tetragonal Mo$_8$Ta in I4/mmm, at 3 GPa
functional: r2SCAN
lowest optical phonon frequency at Γ (imaginary shown as negative): 129.0 cm^-1

rhombohedral FeCr$_3$ in R$\bar{3}$m
functional: MEAM (force field)
lowest optical phonon frequency at Γ (imaginary shown as negative): 104.4 cm^-1

orthorhombic MgCa$_2$AsSb in Cmc2$_1$, at 2 GPa
functional: PBEsol
lowest optical phonon frequency at Γ (imaginary shown as negative): 61.09 cm^-1

cubic Cu$_3$AsS$_4$ in P$\bar{4}$3m, +3% biaxial strain in the (111) plane
functional: r2SCAN
remark: doubtful
lowest optical phonon frequency at Γ (imaginary shown as negative): 75.47 cm^-1

La2MnSn in R3m
functional: r2SCAN
remark: not the ground state
lowest optical phonon frequency at Γ (imaginary shown as negative): 78.44 cm^-1

tetragonal CaCo$_2$SiPb in I4mm
functional: HISS
lowest optical phonon frequency at Γ (imaginary shown as negative): 137.1 cm^-1

V6WMo in P4/mmm
functional: SevenNet-l3i5 (machine-learned potential)
lowest optical phonon frequency at Γ (imaginary shown as negative): 94.12 cm^-1

WC-type MoP, +2.25% shear strain between [11-20] and [1-100]
functional: HSE06
lowest optical phonon frequency at Γ (imaginary shown as negative): 420.4 cm^-1

rhombohedral ordered In$_{1.5}$Al$_{0.5}$Se$_3$ in R3
functional: SevenNet-0 (machine-learned potential)
lowest optical phonon frequency at Γ (imaginary shown as negative): 15.70 cm^-1

cubic GaCo$_7$ in Fm$\bar{3}$m
functional: PBEsol
lowest optical phonon frequency at Γ (imaginary shown as negative): 90.76 cm^-1

orthorhombic VW$_3$CN in Imm2, +3% biaxial strain in the (010) plane, other dimensions held
functional: PBEsol
lowest optical phonon frequency at Γ (imaginary shown as negative): 85.88 cm^-1

chalcopyrite InAgSe$_2$ in I$\bar{4}$2d, +0.5% biaxial strain in the (110) plane
functional: PET-OMat-S (machine-learned potential)
lowest optical phonon frequency at Γ (imaginary shown as negative): 28.53 cm^-1

tetragonal ordered CdS$_{0.75}$Te$_{0.25}$ in P$\bar{4}$m2
functional: PET-OMat-S (machine-learned potential)
lowest optical phonon frequency at Γ (imaginary shown as negative): 31.97 cm^-1
mean phonon thermal conductivity κ$_{ph}$ at a temperature of 300 K: 4.452 W/mK
lattice thermal conductivity perpendicular to the c axis at 300 K: 4.942 W/mK
κ$_L$,c(300 K): 3.471 W/mK
direction-averaged lattice contribution to the thermal conductivity at 300 K with every element isotopically pure: 4.554 W/mK

CaMg2Ag3 in P4/mmm
functional: HSE12
lowest optical phonon frequency at Γ (imaginary shown as negative): 67.08 cm^-1

Ti6CBi2 in I4/mmm
functional: PBEsol
lowest optical phonon frequency at Γ (imaginary shown as negative): 67.30 cm^-1

NaLiAgBi in F-43m
functional: PET-MAD-S 1.6 (machine-learned potential)
lowest optical phonon frequency at Γ (imaginary shown as negative): 77.66 cm^-1

tetragonal CuFr$_2$Br$_5$ in P4/mmm
functional: PBEsol
lowest optical phonon frequency at Γ (imaginary shown as negative): 36.58 cm^-1

rhombohedral AuNiIrBa in R3m
functional: MACE-MPA-0 (machine-learned potential)
lowest optical phonon frequency at Γ (imaginary shown as negative): 43.93 cm^-1

monoclinic ordered CsNa$_{1.5}$Li$_{0.5}$Sb$_{0.5}$As$_{0.5}$ in Pm
functional: PET-OMat-S (machine-learned potential)
lowest optical phonon frequency at Γ (imaginary shown as negative): 28.69 cm^-1

orthorhombic AlBNP in Pmm2, -1% biaxial strain in the (010) plane
functional: HSE06
lowest optical phonon frequency at Γ (imaginary shown as negative): 285.5 cm^-1

TiAl3-type InPd$_3$ in I4/mmm, at 5 GPa
functional: PET-OMat-S (machine-learned potential)
lowest optical phonon frequency at Γ (imaginary shown as negative): 134.1 cm^-1

c-BP, -3.6% uniaxial strain along [001]
functional: PBEsol
lowest optical phonon frequency at Γ (imaginary shown as negative): 825.6 cm^-1
mean phonon thermal conductivity κ$_{ph}$ at a temperature of 300 K: 543.5 W/mK
lattice thermal conductivity perpendicular to the c axis at 300 K: 546.2 W/mK
κ$_L$,c(300 K): 538.1 W/mK
direction-averaged lattice contribution to the thermal conductivity at 300 K with every element isotopically pure: 614.1 W/mK
observed: unstrained BP (F-43m): thermal conductivity 350 W/(m K) (300 K), thermal conductivity 540 W/(m K); unstrained BP (zincblende, F-43m): thermal conductivity 4.6 W/(cm K)

monoclinic ordered BaCaSi$_{0.5}$Ge$_{0.5}$S$_4$ in Pm
functional: r2SCAN
lowest optical phonon frequency at Γ (imaginary shown as negative): -63.57 cm^-1

hexagonal AuMn$_3$W$_2$ in P6$_3$/mmc
functional: PBEsol
lowest optical phonon frequency at Γ (imaginary shown as negative): 60.31 cm^-1